LiMgPdSn (space group F-43m) / DFT (r2SCAN) / mean atomic volume 16.8 Å³/atom; vs expt.: volume = 16.54 Å³/atom (diffraction)
BaTa2O6 (space group P-31m) / DFT (r2SCAN) / electron mass m* in the basal (ab) plane 4.2 m₀ / effective mass of electrons along the crystallographic c axis 11 m₀
Sc3Co2Ga (space group P4/mmm), -3.6% uniaxial strain along [001] / hybrid DFT (HSE06) / lowest zone-center optical phonon frequency (negative if imaginary) 117.7 cm-1
ordered Mg0.6Hg0.4Se (space group No. 119), P_{Se} (next to 4 Hg), sublattice concentration 1/25 / OFR2 (remark: doubtful: it includes the strain energy of another functional's geometry) / substitutional energy 1.39 eV
Co3Ni2Te3O16 (space group No. 8) / r2SCAN+U / electron mass parallel to the a-axis 0.78 m₀ / effective electron mass in the b direction 1.6 m₀ / effective mass of electrons along the crystallographic c axis 26 m₀
CrCaO4 (space group No. 141), electrons in the conduction band / r2SCAN + SOC / thermoelectric power (TEP) at 600 K with doping of 1e+18 per cubic centimetre -631 uV/K / thermoelectric power (TEP) at 600 K with doping of 1e+19 per cubic centimetre -433 uV/K / thermoelectric power (TEP) at 600 K with doping of 1e+20 per cubic centimetre -241 uV/K / thermoelectric power (TEP) at 600 K with doping of 1e+21 per cubic centimetre -88 uV/K
Y2ON (space group I41/amd) / DFT (r2SCAN) / smallest principal plasma frequency ħω_p 5.49 eV / ω_p,mid/ω_p,max (principal values) 1 / solar absorption efficiency of a flat surface 23 % / light transmittance τ_v of a layer of thickness 10 nm under daylight illumination 89 % / negative of the ratio of the real to the imaginary part of the permittivity at 633 nm 5.62 / R(633 nm) 88 %
Rh2Mg4Y (space group No. 136) / DFT (r2SCAN) / ε_2 at 0.5 eV excluding the intraband (Drude) term 50 / ε_2 at 0.75 eV excluding the intraband (Drude) term 45 / ε_2 at 1 eV excluding the intraband (Drude) term 36 / ε_2 at 1.25 eV excluding the intraband (Drude) term 31 / ε_2 at 1.5 eV excluding the intraband (Drude) term 24 / ε_2 at 2 eV excluding the intraband (Drude) term 17
Ru5VTa2 (space group No. 55), Hf_{V}, sublattice concentration 1/4 / DFT (LDA) (remark: doubtful: it includes the strain energy of another functional's geometry) / substitutional energy -0.28 eV
Au4LaSr3 (space group No. 229) / DFT (r2SCAN) / mean atoms-in-molecules (AIM) basin volume for Sr 19.0 Å³ / mean atoms-in-molecules (AIM) basin volume for La 23.8 Å³ / mean atoms-in-molecules (AIM) basin volume for Au 34.1 Å³
UBa2As3 (space group No. 12) / DFT (r2SCAN) / shear modulus 28 GPa / Young's modulus 71 GPa
NiPtAl4 (space group Pmmn), 2 + 2 superlattice / DFT (r2SCAN) / mass density 6.248 g/cc / mean nearest-neighbour (NN) spacing 2.451 angstrom / a 4.076 angstrom / b-axis length 5.778 angstrom / c-axis lattice parameter 8.163 angstrom / mean interatomic distance between platinum and its 8 nearest neighbouring atoms 2.547 angstrom
Al5Cu3 (space group No. 38) / hybrid DFT (HSE06) / mean atomic volume 14.4 Å³/atom
ordered AlSe0.5S0.5 (space group No. 67), SL with (m, n) = (2, 2) / hybrid DFT (HSE06) / mean interatomic distance between selenium and its 5 nearest neighbouring atoms 2.672 angstrom
CdZn2S3 (space group I-4m2), +3% biaxial strain in the (001) plane / DFT (r2SCAN) / strain along the (001) plane normal -3.872 %
Au5Ag2Pd5 (space group No. 115) / DFT (r2SCAN) / enthalpy of formation -0.12 eV/atom
SnYSe (space group No. 139) / r2SCAN+rVV10 / ħω_p 5.04 eV / r.m.s. Fermi speed 8.07 ×10⁵ m/s / λ × ρ_0 19.1 ×10⁻¹⁶ Ω m² / ħω_p,min 1.46 eV / largest principal plasma frequency 6.09 eV / ρλ product along the best axis 13.5 ×10⁻¹⁶ Ω m²
Ni3Fe5 (space group No. 65) / DFT (PBEsol) / electronic DOS in a window of about ±0.2 eV centered on the Fermi energy 1.010 states/eV per atom / spin polarization around the Fermi energy -27.33 % / largest on-site spin moment 2.422 Bohr magnetons
ordered BeSn0.5Ge0.5P2 (space group No. 115) / DFT (r2SCAN) / shear modulus 61 GPa / Young's modulus 148 GPa
SbSeI (space group No. 62) / DFT (r2SCAN) / mean atomic volume 33.9 Å³/atom; vs expt.: volume = 31.15 Å³/atom (diffraction)
MoZrHf2 (space group No. 123) / DFT (r2SCAN) / unscreened free-electron (Drude) plasma energy 5.35 eV / minimum Drude plasma frequency over polarization directions 4.06 eV / ħω of the lowest plasmon 13.29 eV / negative of the ratio of the real to the imaginary part of the permittivity at 633 nm 0.21 / solar absorptance of an opaque sample 39 % / T_lum (film thickness 10 nm) 31 %
Γ-Zn9Fe4 / r2SCAN+DMFT at 600 K with a fixed double counting, paramagnetic, with an assumed rate for phonons / DMFT-calculated specific electrical resistance at 600 K 169 μΩ·cm
AuNa2Sb (space group No. 63), H_{i} / r2SCAN+rVV10 with HSE06 band edges (remark: further charges may be stable) / (+/-) CTL above the VBM 0.61 eV / (+/-) CTL below the CBM 0.06 eV
KBrCl (space group No. 12) / r2SCAN+rVV10 / hole effective mass along the b axis 1.3 m₀ / effective mass of holes at 11° to the a-axis 8.5 m₀
Ga2Pd4MgLa (space group No. 166) / DFT (r2SCAN) (remark: metallic, and in good metals electrons carry most of the heat) / K/G 3.62 / longitudinal wave speed c_L 4.17 km/s / transverse sound velocity 1.87 km/s / average sound velocity 2.11 km/s / T_Debye 241 K / minimum lattice thermal conductivity κ_min 0.65 W m⁻¹ K⁻¹
ZrTaGa (space group P4/nmm) / hybrid DFT (HSE06) (remark: doubtful: it includes the strain energy of another functional's geometry) / enthalpy of formation -0.47 eV/atom
SnAl3In2Sr5 (space group No. 187) / DFT (r2SCAN) (remark: metallic, and in good metals electrons carry most of the heat) / K/G 1.75 / longitudinal wave speed c_L 3.89 km/s / transverse sound velocity 2.22 km/s / average sound velocity 2.47 km/s / T_Debye 236 K / minimum lattice thermal conductivity κ_min 0.48 W m⁻¹ K⁻¹
Lu5Re2O12 (space group C2/m) / r2SCAN shifted to the HSE06 gap / long-wavelength limit of the optical refractive index n_∞ 2.91 / ε_∞ 8.45 / real part of the complex refractive index at 589 nm 2.95 / birefringence Δn at long wavelengths 1.635 / 589 nm birefringence 1.810 / threshold energy for direct absorption of 1 per micrometer 0.62 eV
Mn3SiSe5 (space group C2/m) / r2SCAN+rVV10 / mass density 5.14 g/cc / signed distance to the hull of all other phases (positive above) 52 meV/atom / E_coh per atom 3.93 eV/atom / DOS at E_F 0.23 per eV per atom
Al3CoSc3Ge2 (space group No. 189), +0.5% (10-10) biaxial strain / DFT (r2SCAN) (remark: without LO-TO splitting) / highest optical phonon frequency at Γ 387 cm-1
Pu2Ir3Zn (space group R-3m) / DFT (r2SCAN) / nearest-neighbour bond length d(Ir–Zn) 2.58 angstrom / nearest-neighbour bond length d(Pu–Ir) 2.99 angstrom
U2PS (space group No. 166) / DFT (r2SCAN) / J_s 0.69 T / electron spin polarisation at ε_F 8 %